First-principles data

## YAuSi (space group Immm)
DFT-r2SCAN results
interband ε2 (3 eV): 9.7
interband ε2 (5 eV): 9.3

## F-43m CdS(110) on P4/nmm LaSF(001)
r2SCAN+rVV10 results
work of separation: 0.75 J/m²
shortest distance across: 2.61 Å
interface dipole: 0.30 eV

## Ag₅(PO₄)F₂ (space group Amm2, #38), p-type carriers
r2SCAN + spin-orbit coupling results
remark: The undoped crystal's own electrons and holes change the coefficient by 10 μV/K or more up to 10¹⁸ per cm³ at 300 K, up to 10¹⁹ at 600 K and up to 10²⁰ at 900 K, and the second set's often at heavier doping and lower temperature too. Those values, of which some even have their sign reversed, hang on the gap, and on giving electrons and holes the same relaxation time. r2SCAN usually makes a gap too narrow. HSE06 gives these bands a gap of 1.47 eV
highest power factor over relaxation time (300 K): 16 ×10¹⁰ W/(m K² s)
highest power factor over relaxation time (600 K): 30 ×10¹⁰ W/(m K² s)
highest power factor over relaxation time (900 K): 36 ×10¹⁰ W/(m K² s)

## NbOI2 (space group C2)
r2SCAN + spin-orbit coupling results
remark: The undoped crystal's own electrons and holes change the coefficient by 10 μV/K or more up to 10¹⁹ per cm³ at 900 K, and the second set's often at heavier doping and lower temperature too. Those values, of which some even have their sign reversed, hang on the gap, and on giving electrons and holes the same relaxation time. r2SCAN usually makes a gap too narrow. HSE06 gives these bands a gap of 1.61 eV
undoped conductivity over relaxation time (best conducting, 600 K): 0.0011 ×10¹⁸ per Ω m s
undoped conductivity over relaxation time (best conducting, 900 K): 0.055 ×10¹⁸ per Ω m s
undoped conductivity over relaxation time (second, 600 K): 0.00093 ×10¹⁸ per Ω m s
undoped conductivity over relaxation time (second, 900 K): 0.038 ×10¹⁸ per Ω m s
undoped conductivity over relaxation time (third, 600 K): 0.00014 ×10¹⁸ per Ω m s
undoped conductivity over relaxation time (third, 900 K): 0.0055 ×10¹⁸ per Ω m s

## MgGa₂Te₄ (space group I4̄, #82), p-type carriers
HSE06 + spin-orbit coupling results
highest power factor over relaxation time (300 K): 7.4 ×10¹⁰ W/(m K² s)
highest power factor over relaxation time (600 K): 20 ×10¹⁰ W/(m K² s)
highest power factor over relaxation time (900 K): 35 ×10¹⁰ W/(m K² s)

## PdAu₃Zn₂ (space group C2/m, #12)
DFT-r2SCAN results
colour CIELAB (L*): 85
colour CIELAB (a*): 2
colour CIELAB (b*): 9
colour CIELAB (C*): 9

## 1T-ZrSe₂ (space group P3̄m1, #164)
GW (G₀W₀@r2SCAN) results
theoretical band gap: 1.21 eV
lab value: band gap 1.18 eV

## amorphous SiO2 on Si(111), slab 2 of 3
r2SCAN+rVV10 results
remark: an idealized interface; not checked against measurements
inverse interface capacitance with relaxed ions: 5.1 m²/F
added equivalent oxide thickness with relaxed ions: 1.8 Å

## TiNbSn (space group Cmcm, #63)
DFT-r2SCAN results
elastic constant (C11): 179 GPa
elastic constant (C12): 104 GPa
elastic constant (C13): 107 GPa
elastic constant (C22): 220 GPa
elastic constant (C23): 78.5 GPa
elastic constant (C33): 226 GPa

## Sc₃Zn₂In (space group P4/mmm, #123)
DFT-r2SCAN results
energy of formation: -0.46 eV per atom

## CoGeS (space group P2₁/c, #14)
r2SCAN + spin-orbit coupling results
remark: The undoped crystal's own electrons and holes change the coefficient by 10 μV/K or more up to 10¹⁸ per cm³ at 300 K, up to 10²⁰ at 600 K and up to 10²⁰ at 900 K, and the second set's often at heavier doping and lower temperature too. Those values hang on the gap, and on giving electrons and holes the same relaxation time. r2SCAN usually makes a gap too narrow. HSE06 gives these bands a gap of 0.39 eV
undoped Seebeck coefficient (300 K): 244 μV/K
undoped Seebeck coefficient (600 K): 148 μV/K
undoped Seebeck coefficient (900 K): 99 μV/K

## AlMoO₃ (space group R3m, #160)
r2SCAN+U results
energy of formation: -2.65 eV per atom

## C15 TiCo₂, [001]–[110] shear strain: +3.6%
DFT-r2SCAN results
lowest optical phonon at the zone centre (negative if imaginary): -34.57 cm⁻¹

## Na₄OsO₅ (space group I4, #79)
DFT-HSE06 results
theoretical band gap: 1.61 eV

## Y₃SnSe₂ (space group C2/c, #15)
r2SCAN+rVV10 results
energy of formation: -1.71 eV per atom

## La₂YRhO₆ (space group P2₁/c, #14), rhodium vacancy
r2SCAN with HSE06 band edges results
remark: further charges may be stable
transition level above valence band (-2/-3): 0.87 eV
transition level below conduction band (-2/-3): 2.76 eV

## Y₆Fe₂Sn (space group Immm, #71)
DFT-r2SCAN results
mean Bader basin volume (Y): 22.1 Å³
mean Bader basin volume (Fe): 29.3 Å³
mean Bader basin volume (Sn): 46.9 Å³

## Na₃Mn₂TiSe₆ (space group C2/m, #12)
DFT-r2SCAN results
net moment: 0.75 μB per atom

## Sr2Au2Ge3 (space group Cmcm)
DFT-r2SCAN results
volume: 23.0 Å³ per atom

## BaTa₂F₁₂ (space group P1, #1)
DFT-r2SCAN results
vibrational free energy (50 K): 52 meV/atom
vibrational free energy (100 K): 47 meV/atom
vibrational free energy (200 K): 30 meV/atom
vibrational free energy (298 K): 5 meV/atom
vibrational free energy (600 K): -112 meV/atom
vibrational free energy (1000 K): -323 meV/atom

## CaMn₂Si₂ (space group I4/mmm, #139)
DFT-r2SCAN results
nearest neighbours (Si–Si): 2.42 Å
nearest neighbours (Mn–Si): 2.48 Å
nearest neighbours (Ca–Si): 3.14 Å

## PdAlSn (space group F4̄3m, #216)
HSE03 results
elastic constant C44: 37.14 GPa
Poisson's ratio (Hill average): 0.358
longitudinal speed of sound in a polycrystal: 4.553 km/s
transverse speed of sound in a polycrystal: 2.142 km/s
elastic Debye temperature: 266.6 K

## rhombohedral oxyfluoride-structured YOF(0001)/Na(110) interface
r2SCAN+rVV10 with HSE06 band edges results
electron barrier: 1.42 eV

## Ni₃Mo₂O₈(TeO₃) (space group C2/m, #12)
r2SCAN+U results
gap slope with pressure: -27.8 meV/GPa
theoretical gap slope with log volume: 2.86 eV
theoretical least direct gap slope with log volume: 3.14 eV
log moment slope with log volume: 0.00
hydrostatic bulk modulus: 103 GPa